{"compound": "Pm3AgSnS7", "space_group": "P63", "method": "r2SCAN", "remark": "without LO-TO splitting", "highest optical phonon frequency at Γ [cm^-1]": 393}
{"compound": "TiNi₂Sn", "space_group": "#225", "system": "8 GPa", "method": "PBEsol", "remark": "without LO-TO splitting", "highest optical phonon frequency at Γ [cm^-1]": 236}
{"compound": "In₂NP", "space_group": "#156", "method": "PET-OMAD-S (machine-learned potential)", "remark": "without LO-TO splitting", "highest optical phonon frequency at Γ [cm^-1]": 480}
{"compound": "Sr₂YSbO₆", "space_group": "#225", "method": "r2SCAN", "remark": "without LO-TO splitting", "highest optical phonon frequency at Γ [cm^-1]": 819}
{"compound": "Heusler ScPd₂In", "space_group": "#225", "method": "PBEsol", "remark": "without LO-TO splitting", "highest optical phonon frequency at Γ [cm^-1]": 215}
{"compound": "delafossite CuAlO₂", "space_group": "#166", "system": "8 GPa", "method": "PBEsol", "remark": "without LO-TO splitting", "highest optical phonon frequency at Γ [cm^-1]": 789, "lab value": "CuAlO2 (delafossite 3R, R-3m) at ambient pressure: highest zone-centre phonon = 773 cm⁻¹ (powder, 300 K, Raman spectroscopy)"}
{"compound": "alpha-GeTe", "space_group": "R3m", "system": "-3% biaxial strain in the (0001) plane, other dimensions held", "method": "PET-OMAD-S (machine-learned potential)", "remark": "without LO-TO splitting", "highest optical phonon frequency at Γ [cm^-1]": 90, "lab value": "unstrained GeTe (R3m): highest zone-centre phonon = 123 cm⁻¹ (Raman)"}
{"compound": "cubic GaAs", "system": "1 GPa", "method": "PBEsol", "remark": "without LO-TO splitting", "highest optical phonon frequency at Γ [cm^-1]": 268, "lab value": "GaAs (F-43m) at ambient pressure: highest zone-centre phonon = 269 cm⁻¹ (far-infrared ellipsometry)"}
{"compound": "anti-NiAs-type NbN", "system": "+2% biaxial strain in (0001), no Poisson relaxation", "method": "PBEsol", "remark": "without LO-TO splitting", "highest optical phonon frequency at Γ [cm^-1]": 628}
{"compound": "MgBe₂N₂", "space_group": "#164", "system": "uniaxial strain ∥ [0001]: -1%", "method": "PBEsol", "remark": "without LO-TO splitting", "highest optical phonon frequency at Γ [cm^-1]": 801}
{"compound": "Föppl-structure LiO", "system": "4.5 GPa", "method": "PBEsol", "remark": "without LO-TO splitting", "highest optical phonon frequency at Γ [cm^-1]": 840, "lab value": "LiO (P63/mmc) at ambient pressure: highest zone-centre phonon = 790 cm⁻¹ (powder, Raman)"}
{"compound": "ScInN2", "space_group": "P-4m2", "method": "PET-OMat-S (machine-learned potential)", "remark": "without LO-TO splitting", "highest optical phonon frequency at Γ [cm^-1]": 567}
{"compound": "WMoSi4", "space_group": "P4/mmm", "method": "PBEsol", "remark": "without LO-TO splitting", "highest optical phonon frequency at Γ [cm^-1]": 442}
{"compound": "HfAu₂Ga", "space_group": "#225", "method": "PET-OMAD-S (machine-learned potential)", "remark": "without LO-TO splitting", "highest optical phonon frequency at Γ [cm^-1]": 120}
{"compound": "cubic K₃Sb", "method": "PBEsol", "remark": "without LO-TO splitting", "highest optical phonon frequency at Γ [cm^-1]": 119}
{"compound": "6H-SiC", "space_group": "P63mc", "method": "PET-OMAD-S (machine-learned potential)", "remark": "without LO-TO splitting", "highest optical phonon frequency at Γ [cm^-1]": 910, "lab value": "SiC (3-layer polytype, F-43m): highest zone-centre phonon = 795 cm⁻¹ (Raman)"}